formula; symmetry; case; method; result; lab value
La4PNTe2; P2/m; -; r2SCAN+rVV10; "L* 57; CIE a* -3; color parameter b* -3; C* (CIELAB color) 4"; -
Sr2Pb2SmCu3O8; P4/mmm; -; DFT-r2SCAN; theoretical density 7.60 g/cm^3; -
K2ZnSi2O6; C222_1; at 600 K; DFT-r2SCAN; "upper cut-off frequency enclosing 50% of the integrated spectral thermal conductivity κ(ω) for 100 nm grains 77 cm⁻¹; upper cut-off frequency enclosing 90% of the integrated spectral thermal conductivity κ(ω) for 100 nm grains 685 cm⁻¹"; -
strontium zinc oxide (SrZnO2); P3_121; -; r2SCAN+D4; mean atomic volume 15 Å^3/atom; SrZnO2 (Pnma): volume 13.90 Å³/atom (diffraction)
VMo2; P-3m1; -; optB88-vdW; calculated energy band gap 0.0 eV; -
YMg2GeN; P4/mmm; -; DFT-r2SCAN; "imaginary part of the interband dielectric function at 0.5 eV 16; imaginary part of the interband dielectric function at 0.75 eV 12; imaginary part of the interband dielectric function at 1 eV 11; imaginary part of the interband dielectric function at 1.25 eV 11; imaginary part of the interband dielectric function at 1.5 eV 9.8; imaginary part of the interband dielectric function at 2 eV 12"; -
CaAu6Ge2; P4/mmm; -; DFT-r2SCAN; "number of 5d electrons per gold atom in filled states 9.7; centroid of the occupied Au 5d PDOS (E_F = 0) -4.63 eV; number of 4s electrons per germanium atom in filled states 1.5; centroid of the occupied Ge 4s PDOS (E_F = 0) -9.47 eV; number of 4p electrons per germanium atom in filled states 3.3; centroid of the occupied Ge 4p PDOS (E_F = 0) -3.99 eV"; -
InF; P4/nmm; electrons; HSE06 with spin–orbit coupling; "maximum power factor per unit relaxation time (PF/τ) at 300 K 1.2 ×10¹⁰ W/(m K² s); maximum power factor per unit relaxation time (PF/τ) at 600 K 4.6 ×10¹⁰ W/(m K² s); maximum power factor per unit relaxation time (PF/τ) at 900 K 11 ×10¹⁰ W/(m K² s)"; -